Measured properties

When MgCr2S4 (Fd-3m, Z = 8, powder XRD) is measured, the unit-cell volume is 1027 Å³, or 18.34 Å³ per atom. When Pb (fcc, Fm-3m, 4 atoms per cell, 298 K) is measured, the unit-cell volume is 117.6 Å³, or 29.41 Å³ per atom. Researchers measured Co4Nb2O9 (P-3c1, 30 atoms per cell, powder, 295 K, X-ray diffraction) and found that its unit-cell volume is 326.9 Å³, or 10.90 Å³ per atom. When TmH9C4N2O8 (Pca21, 96 atoms per cell, 100 K, diffraction) is measured, the unit-cell volume is 888.3 Å³, or 9.25 Å³ per atom. Researchers measured Ba2FeSi2O7 (P-421m, Z = 2, 300 K, powder XRD) and found that its unit-cell volume is 370.2 Å³, or 15.43 Å³ per atom. Researchers measured LaRu4As12 (filled skutterudite, Im-3, Z = 2) and found that its unit-cell volume is 615.9 Å³, or 18.11 Å³ per atom. When C6H16O3N2Cl2 (P21, 58 atoms per cell, 293 K, diffraction) is measured, the unit-cell volume is 509.6 Å³, or 8.79 Å³ per atom. When Ba2CaReO6 (I4/m, 20 atoms per cell, diffraction) is measured, the unit-cell volume is 291.1 Å³, or 14.56 Å³ per atom. Researchers measured C5H13O4N3S (P-1, 52 atoms per cell, 293 K, diffraction) and found that its unit-cell volume is 499.6 Å³, or 9.61 Å³ per atom. Researchers measured Bi2Te3 (tellurobismuthite, R-3m, hexagonal axes, 15 atoms per cell) and found that its unit-cell volume is 510.7 Å³, or 34.05 Å³ per atom. Researchers measured BaCa4Cu2N4 (P4/ncc, Z = 4, diffraction) and found that its unit-cell volume is 853 Å³, or 19.39 Å³ per atom. When SiS2 (I-42d, Z = 4, diffraction) is measured, the unit-cell volume is 256.1 Å³, or 21.34 Å³ per atom. Researchers measured Sr3Ge2N2 (P21/m, 14 atoms per cell, diffraction) and found that its unit-cell volume is 312.8 Å³, or 22.34 Å³ per atom. When SrTiO3 (perovskite, Pm-3m, Z = 1, 298 K, cubic or pseudocubic cell) is measured, the unit-cell volume is 59.55 Å³, or 11.91 Å³ per atom. When SrNbO2N (alloy, I4/mcm, 20 atoms per cell, diffraction) is measured, the unit-cell volume is 264.2 Å³, or 13.21 Å³ per atom. When Na2MnCrF7 (trigonal weberite type, P3121, 66 atoms per cell, 298 K) is measured, the unit-cell volume is 866.4 Å³, or 13.13 Å³ per atom. When Sr2NiP2O8 (P21/c, 78 atoms per cell, 298 K, diffraction) is measured, the unit-cell volume is 1029 Å³, or 13.19 Å³ per atom. Researchers measured BiBO3 (P21/c, Z = 4, diffraction) and found that its unit-cell volume is 261.5 Å³, or 13.07 Å³ per atom. When RbReO4 (scheelite type, I41/a, Z = 4) is measured, the unit-cell volume is 443.8 Å³, or 18.49 Å³ per atom. When InCrO3 (Pnma, Z = 4, 1.5 K, neutron powder diffraction) is measured, the unit-cell volume is 208.5 Å³, or 10.43 Å³ per atom. When Lu2Fe17 (P63/mmc, 38 atoms per cell) is measured, the unit-cell volume is 502.3 Å³, or 13.22 Å³ per atom. Researchers measured Ba4CeMn3O12 (12R, R-3m, hexagonal axes, 60 atoms per cell) and found that its unit-cell volume is 832.8 Å³, or 13.88 Å³ per atom. When CoSi2 (CaF2 type, Fm-3m, 12 atoms per cell) is measured, the unit-cell volume is 154.9 Å³, or 12.90 Å³ per atom. When K4HgP2 (R-3m, hexagonal axes, 21 atoms per cell, diffraction) is measured, the unit-cell volume is 751.4 Å³, or 35.78 Å³ per atom. When Mn2B2C10Br2O11 (C2/c, Z = 4, 173 K, diffraction) is measured, the unit-cell volume is 1803 Å³, or 16.70 Å³ per atom. Researchers measured CsNpF6 (KOsF6 type, R-3, Z = 3, hexagonal axes) and found that its unit-cell volume is 466.8 Å³, or 19.45 Å³ per atom. When CdO (cubic, Fm-3m, Z = 4, 300 K) is measured, the unit-cell volume is 103.1 Å³, or 12.89 Å³ per atom. When YClO (P4/nmm, Z = 2, powder X-ray diffraction) is measured, the unit-cell volume is 99.89 Å³, or 16.65 Å³ per atom. When KNiF3 (perovskite, Pm-3m, 5 atoms per cell, cubic perovskite cell) is measured, the unit-cell volume is 64.63 Å³, or 12.93 Å³ per atom. When MnSb2O6 (P321, Z = 3, diffraction) is measured, the unit-cell volume is 316.8 Å³, or 11.73 Å³ per atom. Researchers measured CdHg(CNS)4 (I-4, 28 atoms per cell) and found that its unit-cell volume is 552.9 Å³, or 19.75 Å³ per atom. When Tm5Co4Ge10 (Sc5Co4Si10 type, P4/mbm, 38 atoms per cell) is measured, the unit-cell volume is 659.4 Å³, or 17.35 Å³ per atom.